Computed values

YScN2 in P4/mmm / r2SCAN meta-GGA / ΔE$_{f}$: -1.97 eV/atom
cubic GaP (100)/cubic PbTiO$_{3}$ (100) junction / r²SCAN+rVV10 / work of separation W$_{sep}$: 1.34 J m-2 / minimum interfacial distance: 1.87 Å / interfacial dipole shift: 0.55 eV
tetragonal HfTi$_{2}$Ni$_{9}$ in P4/mmm, #123 / r2SCAN meta-GGA / shear modulus G: 102 GPa / Young's modulus: 264 GPa / negative ratio of transverse to axial strain: 0.29 / mass density: 9.41 g/cm^3 / bulk modulus B: 208 GPa / universal elastic anisotropy (A$_{U}$): 0.26
tetragonal FeRh$_{3}$ in I4/mmm, #139 / r2SCAN meta-GGA (remark: the magnetic order is undecided) / net magnetization: 0.00 μ_B/atom
triclinic NbWO$_{5}$ in P-1, #2 / r2SCAN meta-GGA / average volume per atom: 12.3 Å^3/atom
orthorhombic La$_{2}$Pd$_{4}$Sn$_{3}$ in Cmce, #64 / r2SCAN meta-GGA / Re ε$_{r}$ at 633 nm wavelength: -2.7 / imaginary part of the dielectric function at 633 nm: 16
monoclinic Cd$_{2}$Zr$_{3}$O$_{8}$ in C2/m, #12, -2.4% axial strain in the [001] direction / r2SCAN meta-GGA / E(ε) − E(0): 4.096 meV atom⁻¹ / uniaxial stress (tension positive): -3.438 GPa
CoNi2IrAl4 in R-3m / r2SCAN meta-GGA / mean Co Bader volume: 18.7 Å^3 / mean Ni Bader volume: 16.0 Å^3 / mean Ir Bader volume: 26.7 Å^3 / mean Al Bader volume: 5.2 Å^3
monoclinic HI$_{3}$ in P2$_{1}$/m, #11, P = 6 GPa / HSE06+D3 / longest I–X distance (X = first-shell neighbor): 2.711 Å / relative volume variation: -35.84 %
Co2SiO4 in Fd-3m / r²SCAN+U (remark: without LO-TO splitting) / highest phonon wavenumber at q = 0 (without LO–TO splitting): 834 cm^-1; vs expt.: highest zone-centre phonon = 838 cm⁻¹ (Raman)
Sr2RuO5 in Pnma / r2SCAN meta-GGA (remark: has imaginary modes) / phonon ω$_{min}$ (imaginary modes negative): -164 cm^-1
cubic Cs$_{2}$RbCoH$_{6}$ in Fm-3m, #225 / r2SCAN meta-GGA / shear modulus G: 14.4 GPa / Young's modulus: 36.0 GPa / negative ratio of transverse to axial strain: 0.25 / mass density: 4.10 g/cm^3 / bulk modulus B: 24.1 GPa / universal elastic anisotropy (A$_{U}$): 0.05
rhombohedral Sc$_{4}$PdAu$_{2}$Zn in R-3m, #166 / r2SCAN meta-GGA / theoretical energy band gap: 0.00 eV
corundum (aluminum oxide), substitutional Cr on the Al site / HSE06 hybrid DFT (remark: further charges may be stable) / zero-phonon transition energy for hole capture by the q = -1 defect: 5.98 eV / lattice reorganization energy λ (h⁺ capture, initial q = -1): 1.58 eV / average vibrational quantum for hole capture by a center of charge -1: 78 meV / Huang–Rhys factor S (lower bound, hole capture, q = -1): 20.1 / classical activation energy for non-radiative capture of a hole by the defect with charge -1: 3.07 eV / PL peak position for radiative hole capture by the -1 charge state: 4.40 eV
Zn2GaNO2 in Cmc21 / r²SCAN+rVV10 / ΔE$_{f}$: -1.34 eV/atom
Er5Hg2Te2 in Cmce / r²SCAN, for the best-conducting or the mean polarisation (remark: above a zero of ε1 at 0.17 eV that is too damped to count) / energy of the lowest-lying plasmon mode for the most conducting or the mean polarization: 14.69 eV
monoclinic TbFeGe$_{2}$ in P2$_{1}$/m, #11 / r2SCAN meta-GGA / 4p orbital population per Ge atom (occupied states): 2.9 / occupied Ge 4p band centre relative to E$_{F}$: -3.42 eV
hexagonal Hf$_{6}$CrSb$_{2}$ in P-62m, #189 / r2SCAN meta-GGA / 5p orbital population per Sb atom (occupied states): 3.6 / occupied Sb 5p band centre relative to E$_{F}$: -3.93 eV
triclinic C$_{6}$H$_{6}$In$_{2}$F$_{2}$O$_{4}$ in P-1, #2, P = 1 GPa / PET-OMAD-S+D3(BJ) (machine-learned potential) / average volume per atom: 9.9 Å^3/atom
orthorhombic BaSm$_{2}$Se$_{4}$ in Pnma, #62 / r²SCAN+rVV10 shifted to the HSE06 gap / refractive index along the a axis at 589 nm: 2.66 / refractive index along the b axis at 589 nm: 2.75 / c-axis refractive index at 589 nm: 2.73
monoclinic K$_{6}$Cd$_{2}$O$_{5}$ in Cm, #8 / r2SCAN meta-GGA / b-axis hole mass m$_{h}$,b: 14 m₀ / hole mass 18° off the a-axis: 19 m₀
orthorhombic Ba$_{3}$Au$_{2}$Ge$_{2}$ in Immm, #71 / HSE06 hybrid DFT / theoretical energy band gap: 0.00 eV
orthorhombic TiHf$_{3}$B$_{4}$ in Pmm2, #25 / HSEsol+SOC / theoretical energy band gap: 0.00 eV
SnCl4 in C2/c, at 3 GPa / rVV10 / lowest zone-centre optic mode frequency (negative when imaginary): 50.34 cm^-1
monoclinic Ca$_{2}$TiSn$_{2}$O$_{8}$ in C2/m, #12, T = 600 K / r2SCAN meta-GGA / κ$_{L}$: 3.6 W/m-K / phonon thermal conductivity of the isotopically pure crystal: 3.6 W/m-K / κ$_{ph}$ with boundary scattering for 100 nm grains: 2.8 W/m-K / lattice thermal diffusivity: 1.2 mm²/s / heat capacity at constant volume (C$_{v}$): 2.90 MJ/(m³ K) / heat-capacity-weighted anharmonic linewidth (% of frequency): 5.2
orthorhombic CsZnScTe$_{3}$ in Cmcm, #63 / r²SCAN+rVV10 / average volume per atom: 33.4 Å^3/atom
triclinic Li$_{3}$AsO$_{4}$·8H$_{2}$O in P1, #1 / r²SCAN+rVV10 / electron effective mass m*: 0.58 m₀
monoclinic Ba$_{2}$BiTaO$_{6}$, -1.5% axial strain in the [010] direction / DFT (PBEsol) / average volume per atom: 15.4 Å^3/atom
P63/mmc Co(0001) on P-3m1 MgO2H2(0001) / r²SCAN+rVV10 (remark: this method failed a lab check: work of separation) / work of separation W$_{sep}$: 0.425 J m-2
orthorhombic Ti$_{3}$NiPt$_{2}$Ga$_{2}$Al in Amm2, #38 / r2SCAN meta-GGA / titanium 3d density of states at the Fermi energy per eV per titanium atom: 0.36 / nickel 3d density of states at the Fermi energy per eV per nickel atom: 0.17 / platinum 5d density of states at the Fermi energy per eV per platinum atom: 0.20 / gallium 4s density of states at the Fermi energy per eV per gallium atom: 0.019 / gallium 4p density of states at the Fermi energy per eV per gallium atom: 0.055 / aluminum 3p density of states at the Fermi energy per eV per aluminum atom: 0.053
orthorhombic KAlGe in Pnma, #62 / HSEsol / average volume per atom: 22.5 Å^3/atom
α-K$_{2}$Hg$_{3}$Ge$_{2}$S$_{8}$ / HSE06 hybrid DFT / theoretical energy band gap: 2.33 eV; vs expt.: band gap = 2.64 eV (powder, 298 K, diffuse reflectance)